DFT results

crystal, space group, system, theory, remark, result, expt.
2H-ScCuO2, -, -, GGA-PBEsol, -, lowest optical phonon frequency at Γ (imaginary shown as negative) 52.08 cm⁻¹, -
Ti6ON2 (2-1-11) surface, P-31m, 3 Ti termination above ON2, r²SCAN, -, out-of-plane displacement of outer titanium atoms (positive away from the slab centre) -0.12 Å, -
elpasolite Cs2KCrF6, -, -, r²SCAN+rVV10, -, cell volume per atom 17.7 Å³/atom, volume = 18.25 Å³/atom (diffraction)
Sr3Sc2Ge3O12 garnet, -, -, r²SCAN, -, EFG tensor eigenvalue Vzz for O 9.79 ×10²¹ V/m²; asymmetry parameter η of the O EFG tensor 0.16; O quadrupolar coupling magnitude 6.06 MHz; frequency of the uppermost O NQR line 1.81 MHz, -
Ti2MnCoIr2Ga2, P-4m2, -, r²SCAN, -, average Ti Bader charge 1.43 e; average Mn Bader charge 0.39 e; average Co Bader charge -0.14 e; average Ir Bader charge -1.80 e; average Ga Bader charge 0.25 e, -
TiNbMoCu5, P4/mmm, -, r²SCAN, -, cell volume per atom 13.4 Å³/atom, -
VGe2, I4/mmm, "(100) surface, 9.7 Å film", r²SCAN, -, surface energy per unit area 1.84 J m⁻², -
amorphous GeTeS (atomic ratio Ge:Te:S = 17:28:55), -, -, r²SCAN+rVV10, a learned potential made the glass, modulus of elasticity in tension 16.7 GPa; mean number of nearest neighbours 2.38; ΔEf -0.0807 eV per atom, -
SrPtWO6, P312, -, r²SCAN, -, cell volume per atom 14.1 Å³/atom, -
interface of GaAs with ZnxMg1−xSe (x = 0.6875) on a (110) GaAs substrate, -, -, HSE06 + SOC, -, valence band offset (GaAs relative to Zn0.6875Mg0.3125Se) 1.168 eV; computed bandgap of GaAs 1.304 eV; computed bandgap of Zn0.6875Mg0.3125Se 2.597 eV, -
Ga4AlSb4As, I-4m2, -, HSE, without LO-TO splitting, highest optical phonon frequency at Γ 346 cm⁻¹, -
ZnF2·2H2O, C2/m, -, r²SCAN+rVV10, -, O quadrupolar coupling magnitude 9.59 MHz; frequency of the uppermost O NQR line 2.74 MHz; EFG tensor eigenvalue Vzz for H 3.44 ×10²¹ V/m²; asymmetry parameter η of the H EFG tensor 0.15; H quadrupolar coupling magnitude 0.238 MHz; frequency of the uppermost H NQR line 0.187 MHz, -
BrCl, Cmcm, -, r²SCAN+rVV10, -, EFG tensor eigenvalue Vzz for Br 125 ×10²¹ V/m²; asymmetry parameter η of the Br EFG tensor 0.08; Br quadrupolar coupling magnitude 936 MHz; frequency of the uppermost Br NQR line 469 MHz; EFG tensor eigenvalue Vzz for Cl -26.0 ×10²¹ V/m²; asymmetry parameter η of the Cl EFG tensor 0.57, -
Pm-3m YbPd(110) on F-43m InAs(110), -, -, r²SCAN+rVV10 with HSE06 band edges, this method failed a lab check: a barrier's change between two metals on one substrate, n-type Schottky barrier -0.411 eV; p-type Schottky barrier 0.702 eV, -
Cs2KSc3F12, R-3m, -, r²SCAN, -, distance to the convex hull 17 meV atom⁻¹; E_coh per atom 5.27 eV per atom; calculated density 3.34 g/cc, -
Ti0.6Hf0.4O1.71N0.19/4H-SiC stack, -, -, r²SCAN with hybrid band edges, a learned potential made the glass, valence band offset (4H-SiC relative to Ti0.6Hf0.4O1.71N0.19) 1.53 eV, -
phenacite (Be2SiO4), -, -, optB86b-vdW, -, G_iso 95.1 GPa; isotropic Young's modulus 242 GPa; Poisson's ratio (polycrystalline average) 0.275; second-order elastic constant C11 311 GPa; second-order elastic constant C12 136 GPa; second-order elastic constant C13 86.9 GPa, "shear modulus = 98.9 GPa (isotropic average of measured elastic constants), C11 = 341.9 GPa, C12 = 148 GPa, C13 = 136 GPa"
Nb3ICl7, P3m1, -, r²SCAN+rVV10, -, band gap pressure coefficient 14.4 meV/GPa; computed hydrostatic deformation potential of the gap (dE_g/dlnV) -0.24 eV; computed direct-gap volume deformation potential aV 0.33 eV; d ln M/d ln V 0.26; bulk modulus B 16.9 GPa, -
C10H20Cl2CuN4O10, P-1, -, r²SCAN+rVV10, -, band gap pressure coefficient -14.7 meV/GPa; computed hydrostatic deformation potential of the gap (dE_g/dlnV) 0.26 eV; computed direct-gap volume deformation potential aV -1.06 eV; bulk modulus B 17.7 GPa, -
FrCrF4, P-62m, -, r²SCAN+U, -, magnitude of the Cr spin magnetic moment with spin-orbit coupling 2.35 Bohr magnetons, -
MgY2Cu, P4mm, -, vdW-DF, -, density of states within about 0.2 eV of the Fermi energy 1.303 states/eV per atom; Fermi velocity averaged over the Fermi surface 2.964 10⁵ m/s, -
Nb4InC2P, P-6m2, -, r²SCAN, -, intensity reflection coefficient at 450 nm 49 %; intensity reflection coefficient at 550 nm 51 %; intensity reflection coefficient at 633 nm 47 %; intensity reflection coefficient at 650 nm 47 %, -
Ba3Te2S, Immm, -, r²SCAN+rVV10, -, mean atoms-in-molecules (AIM) basin volume for Ba 29.3 Å³; mean atoms-in-molecules (AIM) basin volume for Te 54.0 Å³; mean atoms-in-molecules (AIM) basin volume for S 41.5 Å³, -
Cs2NaTl3I6, C2/m, -, r²SCAN+rVV10, -, EFG tensor eigenvalue Vzz for Cs -1.00 ×10²¹ V/m²; asymmetry parameter η of the Cs EFG tensor 0.39; Cs quadrupolar coupling magnitude 0.083 MHz; frequency of the uppermost Cs NQR line 0.018 MHz; EFG tensor eigenvalue Vzz for Na 0.27 ×10²¹ V/m²; asymmetry parameter η of the Na EFG tensor 0.76, -
Ga(010) on LaAlO3(11−20) (rhombohedral perovskite structure), -, -, r²SCAN+rVV10 with HSE06 band edges, -, n-type Schottky barrier 1.47 eV, -
Mg2BeSe3, Cc, constrained to the Mg2BeS3 lattice, HSE, -, lowest optical phonon frequency at Γ (imaginary shown as negative) 49.61 cm⁻¹, -
MgIn2S4, Fd-3m, "cobalt substituting for magnesium, growth conditions giving the lowest defect formation energy", r²SCAN with HSE06 band edges, -, midgap formation energy 0.14 eV, -
CrB-type HfNi, -, -, r²SCAN, "metallic, and in good metals electrons carry most of the heat", electronic thermal conductivity κe at 300 K estimated using the Wiedemann-Franz law 28 W/(m·K); B/G ratio 4.68; longitudinal elastic wave velocity (vl) 4.11 km/s; sound velocity vT (shear mode) 1.68 km/s; vm 1.90 km/s; Debye temp. 224 K; glass limit of κ_lat 0.65 W/(m·K), -
PbZr(BO3)2, R-3c, -, r²SCAN, -, O quadrupolar coupling magnitude 3.16 MHz; frequency of the uppermost O NQR line 0.841 MHz, -
ternary skutterudite Ge3Ir2Se3, R-3, -, r²SCAN, -, C11 220 GPa; C12 66.8 GPa; C13 73.5 GPa; C33 216 GPa; C44 81.5 GPa; C14 8.1 GPa, -
BaAgSb, R3m, -, r²SCAN+rVV10, -, CBM effective mass 0.78 m₀, -
Ti3SiC2(0001) [P6_3/mmc]/AlInP2(112) [P-4m2] [zincblende (110)] Schottky contact, -, -, r²SCAN+rVV10 with HSE06 band edges, this method failed a lab check: a barrier's change between two metals on one substrate, n-type Schottky barrier 0.82 eV; p-type Schottky barrier 1.37 eV, -